Calculated properties

Formula & Symmetry & Method & Result & measured \\
\hline
AlVO4 & Cmcm & DFT (PBEsol) & minimum optical phonon frequency ω$_{min}$ at the Γ point (imaginary modes negative) 179.6 cm-1; directionally averaged linear coefficient of thermal expansion (CTE) at 300 K 5.801 ppm/°C; Gruneisen gamma at 300 K 0.719; C$_P$(T = 300 K) 103.20 J/(mol K); entropy at 298.15 K 85.26 J/(mol K); orientationally averaged electronic relative permittivity ε$_r$,∞ 4.142 & - \\
cubic Ba$_2$ZrTaO$_6$ & #225 & DFT (PBEsol) & minimum optical phonon frequency ω$_{min}$ at the Γ point (imaginary modes negative) 105.1 cm-1; directionally averaged linear coefficient of thermal expansion (CTE) at 300 K 6.344 ppm/°C; Gruneisen gamma at 300 K 1.385; C$_P$(T = 300 K) 208.8 J/(mol K); entropy at 298.15 K 240.4 J/(mol K) & - \\
trigonal HfTaN$_2$ & #164 & PET-OMAD-S (machine-learned potential) & minimum optical phonon frequency ω$_{min}$ at the Γ point (imaginary modes negative) 110.5 cm-1; directionally averaged linear coefficient of thermal expansion (CTE) at 300 K 7.373 ppm/°C; linear thermal expansivity normal to the c-axis at 300 K 12.13 ppm/°C; linear thermal expansivity along c at 300 K -2.135 ppm/°C; Gruneisen gamma at 300 K 2.063; C$_P$(T = 300 K) 81.20 J/(mol K) & - \\
cubic TiTe$_2$ & #227 & r2SCAN meta-GGA & minimum optical phonon frequency ω$_{min}$ at the Γ point (imaginary modes negative) 72.50 cm-1; directionally averaged linear coefficient of thermal expansion (CTE) at 300 K 15.08 ppm/°C; Gruneisen gamma at 300 K 1.128; C$_P$(T = 300 K) 73.95 J/(mol K); entropy at 298.15 K 122.22 J/(mol K) & - \\
rhombohedral CaMgS$_2$ & #166 & r2SCAN meta-GGA & minimum optical phonon frequency ω$_{min}$ at the Γ point (imaginary modes negative) 172.8 cm-1; directionally averaged linear coefficient of thermal expansion (CTE) at 300 K 14.16 ppm/°C; linear thermal expansivity normal to the c-axis at 300 K 14.51 ppm/°C; linear thermal expansivity along c at 300 K 13.45 ppm/°C; Gruneisen gamma at 300 K 1.596; C$_P$(T = 300 K) 92.80 J/(mol K) & - \\
tetragonal Hg1 Rb2 Sn1 Te4 & I-42m & DFT (PBEsol) & minimum optical phonon frequency ω$_{min}$ at the Γ point (imaginary modes negative) 26.86 cm-1; directionally averaged linear coefficient of thermal expansion (CTE) at 300 K 28.61 ppm/°C; linear thermal expansivity normal to the c-axis at 300 K 32.73 ppm/°C; linear thermal expansivity along c at 300 K 20.37 ppm/°C; Gruneisen gamma at 300 K 1.288; C$_P$(T = 300 K) 202.72 J/(mol K) & - \\
SrScCuTe3 & Cmcm & r2SCAN meta-GGA & minimum optical phonon frequency ω$_{min}$ at the Γ point (imaginary modes negative) 41.88 cm-1; directionally averaged linear coefficient of thermal expansion (CTE) at 300 K 16.82 ppm/°C; Gruneisen gamma at 300 K 1.533; C$_P$(T = 300 K) 148.86 J/(mol K); entropy at 298.15 K 260.28 J/(mol K) & - \\
orthorhombic RuAl$_2$ & #62 & DFT (PBEsol) & minimum optical phonon frequency ω$_{min}$ at the Γ point (imaginary modes negative) 85.37 cm-1; directionally averaged linear coefficient of thermal expansion (CTE) at 300 K 9.531 ppm/°C; Gruneisen gamma at 300 K 1.866; C$_P$(T = 300 K) 67.35 J/(mol K); entropy at 298.15 K 72.84 J/(mol K) & RuAl2 (orthorhombic TiSi2 type, Fddd): heat capacity = 62.01 J/(mol K) (ceramic, 300 K, laser flash) \\
hexagonal ScHf$_2$B$_6$ & #191 & r2SCAN meta-GGA & minimum optical phonon frequency ω$_{min}$ at the Γ point (imaginary modes negative) 175.9 cm-1; directionally averaged linear coefficient of thermal expansion (CTE) at 300 K 5.066 ppm/°C; Gruneisen gamma at 300 K 1.359; C$_P$(T = 300 K) 144.63 J/(mol K); entropy at 298.15 K 115.11 J/(mol K) & - \\
hexagonal SrO & #194 & r2SCAN meta-GGA & minimum optical phonon frequency ω$_{min}$ at the Γ point (imaginary modes negative) 123.0 cm-1; directionally averaged linear coefficient of thermal expansion (CTE) at 300 K 9.431 ppm/°C; linear thermal expansivity normal to the c-axis at 300 K 7.697 ppm/°C; linear thermal expansivity along c at 300 K 12.90 ppm/°C; Gruneisen gamma at 300 K 1.186; C$_P$(T = 300 K) 44.62 J/(mol K) & SrO (Fm-3m): linear thermal expansion coefficient = 13.9 10⁻⁶/K (293 to 1473 K), Grüneisen parameter = 1.74, heat capacity = 45.03 J/(mol K) (298 K); SrO (cubic, Fm-3m): linear thermal expansion coefficient = 13.5 10⁻⁶/K (293 to 923 K) \\
orthorhombic SrMoO$_4$ & #63 & DFT (PBEsol) & minimum optical phonon frequency ω$_{min}$ at the Γ point (imaginary modes negative) 32.76 cm-1; directionally averaged linear coefficient of thermal expansion (CTE) at 300 K 14.04 ppm/°C; Gruneisen gamma at 300 K 1.009; C$_P$(T = 300 K) 117.18 J/(mol K); entropy at 298.15 K 147.54 J/(mol K) & SrMoO4 (I41/a): linear thermal expansion coefficient = 11.5 10⁻⁶/K (powder, 298 to 1273 K, high-temperature X-ray diffraction), Grüneisen parameter = 1.034 (Hill average from single-crystal elastic constants, ultrasonic pulse), heat capacity = 116.7 J/(mol K) (298.15 K, low-temperature calorimetry), standard entropy = 136.6 J/(mol K) (298.15 K, low-temperature calorimetry) \\
LuCN2F & Cmcm & DFT (PBEsol) & minimum optical phonon frequency ω$_{min}$ at the Γ point (imaginary modes negative) 97.92 cm-1; orientationally averaged electronic relative permittivity ε$_r$,∞ 4.341; directionally averaged linear coefficient of thermal expansion (CTE) at 300 K 11.31 ppm/°C; Gruneisen gamma at 300 K 1.193; C$_P$(T = 300 K) 89.45 J/(mol K); entropy at 298.15 K 94.85 J/(mol K) & - \\
tetragonal Ta$_2$V & #139 & PET-OMAD-S (machine-learned potential) & minimum optical phonon frequency ω$_{min}$ at the Γ point (imaginary modes negative) 128.4 cm-1; directionally averaged linear coefficient of thermal expansion (CTE) at 300 K 7.717 ppm/°C; Gruneisen gamma at 300 K 1.631; C$_P$(T = 300 K) 72.48 J/(mol K); entropy at 298.15 K 111.75 J/(mol K) & - \\
trigonal CdAs$_2$O$_6$ & #162 & DFT (PBEsol) & minimum optical phonon frequency ω$_{min}$ at the Γ point (imaginary modes negative) 130.1 cm-1; directionally averaged linear coefficient of thermal expansion (CTE) at 300 K 7.210 ppm/°C; Gruneisen gamma at 300 K 1.087; C$_P$(T = 300 K) 161.10 J/(mol K); entropy at 298.15 K 155.43 J/(mol K) & - \\
AgGa3As2Se2 & P-4m2 & r2SCAN meta-GGA & minimum optical phonon frequency ω$_{min}$ at the Γ point (imaginary modes negative) 30.06 cm-1; directionally averaged linear coefficient of thermal expansion (CTE) at 300 K 6.633 ppm/°C; Gruneisen gamma at 300 K 0.782; C$_P$(T = 300 K) 188.96 J/(mol K); entropy at 298.15 K 292.80 J/(mol K) & - \\
tetragonal ScInN$_2$ & #129 & DFT (PBEsol) & minimum optical phonon frequency ω$_{min}$ at the Γ point (imaginary modes negative) 114.0 cm-1; directionally averaged linear coefficient of thermal expansion (CTE) at 300 K 9.196 ppm/°C; linear thermal expansivity normal to the c-axis at 300 K 9.487 ppm/°C; linear thermal expansivity along c at 300 K 8.614 ppm/°C; Gruneisen gamma at 300 K 1.912; C$_P$(T = 300 K) 81.72 J/(mol K) & - \\
tetragonal LaNi$_2$Si$_2$ & #139 & PET-OMAD-S (machine-learned potential) & minimum optical phonon frequency ω$_{min}$ at the Γ point (imaginary modes negative) 118.0 cm-1; directionally averaged linear coefficient of thermal expansion (CTE) at 300 K 12.01 ppm/°C; Gruneisen gamma at 300 K 1.768; C$_P$(T = 300 K) 116.10 J/(mol K); entropy at 298.15 K 150.70 J/(mol K) & - \\
dipotassium tetrachloroplatinate (K2PtCl4) & P4/mmm & DFT (PBEsol) & minimum optical phonon frequency ω$_{min}$ at the Γ point (imaginary modes negative) 80.33 cm-1; directionally averaged linear coefficient of thermal expansion (CTE) at 300 K 44.98 ppm/°C; linear thermal expansivity normal to the c-axis at 300 K 32.59 ppm/°C; linear thermal expansivity along c at 300 K 69.75 ppm/°C; Gruneisen gamma at 300 K 1.399; C$_P$(T = 300 K) 174.37 J/(mol K) & heat capacity = 180.3 J/(mol K) (298.15 K, National Bureau of Standards selected thermochemical value) \\
CuAl3 & Pm-3n & r2SCAN meta-GGA & minimum optical phonon frequency ω$_{min}$ at the Γ point (imaginary modes negative) 76.33 cm-1; directionally averaged linear coefficient of thermal expansion (CTE) at 300 K 23.30 ppm/°C; Gruneisen gamma at 300 K 2.746; C$_P$(T = 300 K) 97.56 J/(mol K); entropy at 298.15 K 132.56 J/(mol K) & - \\
tetragonal Mg$_4$CdS$_5$ & #119 & PET-OMAD-S (machine-learned potential) & minimum optical phonon frequency ω$_{min}$ at the Γ point (imaginary modes negative) 51.99 cm-1; directionally averaged linear coefficient of thermal expansion (CTE) at 300 K 3.979 ppm/°C; Gruneisen gamma at 300 K 0.421; C$_P$(T = 300 K) 222.9 J/(mol K); entropy at 298.15 K 291.6 J/(mol K) & - \\
PdAu2In & P4/mmm & r2SCAN meta-GGA & minimum optical phonon frequency ω$_{min}$ at the Γ point (imaginary modes negative) 70.36 cm-1; directionally averaged linear coefficient of thermal expansion (CTE) at 300 K 18.59 ppm/°C; Gruneisen gamma at 300 K 3.407; C$_P$(T = 300 K) 104.64 J/(mol K); entropy at 298.15 K 190.36 J/(mol K) & - \\
YIn2AlN4 & I-4 & PET-OMAD-S (machine-learned potential) & minimum optical phonon frequency ω$_{min}$ at the Γ point (imaginary modes negative) 122.9 cm-1; directionally averaged linear coefficient of thermal expansion (CTE) at 300 K 3.497 ppm/°C; Gruneisen gamma at 300 K 0.679; C$_P$(T = 300 K) 151.68 J/(mol K); entropy at 298.15 K 160.40 J/(mol K) & - \\
hcp Cu & - & r2SCAN meta-GGA & minimum optical phonon frequency ω$_{min}$ at the Γ point (imaginary modes negative) 114.6 cm-1; directionally averaged linear coefficient of thermal expansion (CTE) at 300 K 14.59 ppm/°C; linear thermal expansivity normal to the c-axis at 300 K 14.42 ppm/°C; linear thermal expansivity along c at 300 K 14.91 ppm/°C; Gruneisen gamma at 300 K 2.059; C$_P$(T = 300 K) 24.36 J/(mol K) & Cu (Fm-3m): linear thermal expansion coefficient = 16.7 10⁻⁶/K (298 K), linear thermal expansion coefficient = 17 10⁻⁶/K (mean value); Cu (close-packed): Grüneisen parameter = 2; Cu (cubic, Fm-3m): linear thermal expansion coefficient = 17 10⁻⁶/K (298 K); Cu (fcc, Fm-3m): heat capacity = 24.5 J/(mol K) (293 K) \\
ZrMoN2 & P-6m2 & DFT (PBEsol) & minimum optical phonon frequency ω$_{min}$ at the Γ point (imaginary modes negative) 133.9 cm-1; directionally averaged linear coefficient of thermal expansion (CTE) at 300 K 6.028 ppm/°C; linear thermal expansivity normal to the c-axis at 300 K 17.39 ppm/°C; linear thermal expansivity along c at 300 K -16.70 ppm/°C; Gruneisen gamma at 300 K 1.777; C$_P$(T = 300 K) 80.68 J/(mol K) & - \\
orthorhombic InGaPAs & #25 & PET-OMAD-S (machine-learned potential) & minimum optical phonon frequency ω$_{min}$ at the Γ point (imaginary modes negative) 65.55 cm-1; directionally averaged linear coefficient of thermal expansion (CTE) at 300 K 4.872 ppm/°C; Gruneisen gamma at 300 K 0.590; C$_P$(T = 300 K) 92.28 J/(mol K); entropy at 298.15 K 134.04 J/(mol K) & - \\
tetragonal WMo$_2$Cr & #123 & r2SCAN meta-GGA & minimum optical phonon frequency ω$_{min}$ at the Γ point (imaginary modes negative) 147.9 cm-1; directionally averaged linear coefficient of thermal expansion (CTE) at 300 K 5.174 ppm/°C; linear thermal expansivity normal to the c-axis at 300 K 5.443 ppm/°C; linear thermal expansivity along c at 300 K 4.636 ppm/°C; Gruneisen gamma at 300 K 1.654; C$_P$(T = 300 K) 94.64 J/(mol K) & - \\
HfZrO$_4$ & #31 & r2SCAN meta-GGA & minimum optical phonon frequency ω$_{min}$ at the Γ point (imaginary modes negative) 89.36 cm-1; directionally averaged linear coefficient of thermal expansion (CTE) at 300 K 8.305 ppm/°C; Gruneisen gamma at 300 K 1.985; C$_P$(T = 300 K) 112.44 J/(mol K); entropy at 298.15 K 104.76 J/(mol K) & - \\
orthorhombic PbSi$_5$ & #44 & r2SCAN meta-GGA & minimum optical phonon frequency ω$_{min}$ at the Γ point (imaginary modes negative) 74.82 cm-1; directionally averaged linear coefficient of thermal expansion (CTE) at 300 K 3.414 ppm/°C; Gruneisen gamma at 300 K 0.528; C$_P$(T = 300 K) 125.82 J/(mol K); entropy at 298.15 K 149.34 J/(mol K) & - \\
A15 Nb$_3$Ir & - & DFT (PBEsol) & minimum optical phonon frequency ω$_{min}$ at the Γ point (imaginary modes negative) 109.9 cm-1; directionally averaged linear coefficient of thermal expansion (CTE) at 300 K 5.419 ppm/°C; Gruneisen gamma at 300 K 1.634; C$_P$(T = 300 K) 97.04 J/(mol K); entropy at 298.15 K 132.76 J/(mol K) & - \\
rhombohedral CaZrN$_2$ & #166 & DFT (PBEsol) & minimum optical phonon frequency ω$_{min}$ at the Γ point (imaginary modes negative) 145.8 cm-1; directionally averaged linear coefficient of thermal expansion (CTE) at 300 K 8.682 ppm/°C; linear thermal expansivity normal to the c-axis at 300 K 8.616 ppm/°C; linear thermal expansivity along c at 300 K 8.814 ppm/°C; Gruneisen gamma at 300 K 1.803; C$_P$(T = 300 K) 80.40 J/(mol K) & - \\
LaSbO4 & I41/a & r2SCAN meta-GGA & minimum optical phonon frequency ω$_{min}$ at the Γ point (imaginary modes negative) 82.31 cm-1; directionally averaged linear coefficient of thermal expansion (CTE) at 300 K 4.081 ppm/°C; Gruneisen gamma at 300 K 0.654; C$_P$(T = 300 K) 117.30 J/(mol K); entropy at 298.15 K 133.62 J/(mol K) & - \\
orthorhombic In$_3$NP$_2$ & #44 & PET-OMAD-S (machine-learned potential) & minimum optical phonon frequency ω$_{min}$ at the Γ point (imaginary modes negative) 68.14 cm-1; directionally averaged linear coefficient of thermal expansion (CTE) at 300 K 3.893 ppm/°C; Gruneisen gamma at 300 K 0.558; C$_P$(T = 300 K) 131.22 J/(mol K); entropy at 298.15 K 176.94 J/(mol K) & - \\